{"compound": "B2 RuAl", "method": "DFT (PBE)", "unit cell dimension a [angstrom]": 3.003, "mass density [g/cm3]": 7.852, "mean nearest-neighbor separation [angstrom]": 2.601, "measured": "a = 2.992 Å (quoted from Fleischer et al.), density = 7.95 g/cm³ (B2)"}
{"compound": "Ti2AlB2", "space_group": "Cmmm, orthorhombic", "method": "r2SCAN meta-GGA", "magnetic moment [μB per atom]": 0.00}